DFT results

Na2TlSbSe3 (#198) by r2SCAN+rVV10 -> density 5.31 g/cm³, energy above competing phases -12 meV/atom, cohesive energy 3.03 eV/atom
TiFe6Al6 (Immm) by r2SCAN -> density 5.19 g/cm³, energy above competing phases -1 meV/atom, cohesive energy 4.47 eV/atom, states at Fermi level 0.36 per eV per atom
RuBr2Cl2 (#65) by r2SCAN+rVV10 -> density 4.40 g/cm³, energy above competing phases -22 meV/atom, cohesive energy 3.04 eV/atom
beta-As2Te3 (R-3m) by r2SCAN+D4 -> density 6.20 g/cm³, energy above competing phases 19 meV/atom [observed: As2Te3 (C2/m): density 6 g/cm³ (300 K)]
Na2OsVO6 (#14) by r2SCAN -> density 6.06 g/cm³, cohesive energy 5.13 eV/atom, states at Fermi level 0.109 per eV per atom
CrReO4 (#12) by r2SCAN+rVV10 -> density 8.24 g/cm³, energy above competing phases -13 meV/atom, cohesive energy 5.92 eV/atom, states at Fermi level 0.10 per eV per atom
NbSi2CN3 (#156) by r2SCAN+rVV10 -> density 4.45 g/cm³, cohesive energy 6.25 eV/atom, states at Fermi level 0.079 per eV per atom
ZrIn2 (#65) by r2SCAN -> density 8.01 g/cm³, cohesive energy 3.89 eV/atom, states at Fermi level 0.352 per eV per atom
BaO (#194) by PBE -> density 5.89 g/cm³, energy above competing phases 64 meV/atom, cohesive energy 4.96 eV/atom [observed: BaO (Fm-3m): cohesive energy 5.04 eV per atom (with the zero-point motion left in, extrapolated to 0 K, from enthalpies of formation and atomisation); BaO (rock salt, Fm-3m): density 5.992 g/cm³ (298 K, X-ray density)]
SrLaTiO4 (#12) by r2SCAN -> density 5.80 g/cm³, energy above competing phases 23 meV/atom, cohesive energy 6.49 eV/atom, states at Fermi level 0.21 per eV per atom
YFeN2 (#123) by r2SCAN -> density 6.15 g/cm³, cohesive energy 5.60 eV/atom, states at Fermi level 0.075 per eV per atom
Eu2GeS4 (P21) by r2SCAN -> density 4.65 g/cm³, energy above competing phases 48 meV/atom, cohesive energy 4.41 eV/atom [observed: density 4.889 g/cm³ (α, monoclinic, 298 K, calculated from X-ray cell)]